DFT results

LaAl(BO3)2 (R-3) was studied in an estimate of Ce³⁺'s light (r²SCAN+U ΔSCF and a learned potential's force constants, scaled to measurement), where its estimated Ce³⁺ 5d→4f emission energy equals 3.76 eV.

Within an estimate of Ce³⁺'s light (r²SCAN+U ΔSCF and a learned potential's force constants, scaled to measurement), orthorhombic Sr2PO3N (No. 62) is found to have an estimated Ce³⁺ 5d→4f emission energy of 3.20 eV.

Within an estimate of Ce³⁺'s light (r²SCAN+U ΔSCF and a learned potential's force constants, scaled to measurement), triclinic CaLa5Si12ON21 (No. 1) is found to have an estimated Ce³⁺ 5d→4f emission energy of 2.34 eV.

Within an estimate of Ce³⁺'s light (r²SCAN+U ΔSCF and a learned potential's force constants, scaled to measurement), monoclinic Gd3(BO3)2(OH)3 (No. 9) is found to have an estimated Ce³⁺ 5d→4f emission energy of 3.26 eV.

Within an estimate of Ce³⁺'s light (PBEsol ΔSCF and a learned potential's force constants, scaled to measurement), Gd2O2(CO3) (Cmcm) is found to have an estimated Ce³⁺ 5d→4f emission energy of 3.09 eV.

Within an estimate of Ce³⁺'s light (PBEsol ΔSCF and a learned potential's force constants, scaled to measurement), NaBa4Al2B8O18Br3 (P42nm) is found to have an estimated Ce³⁺ 5d→4f emission energy of 3.65 eV.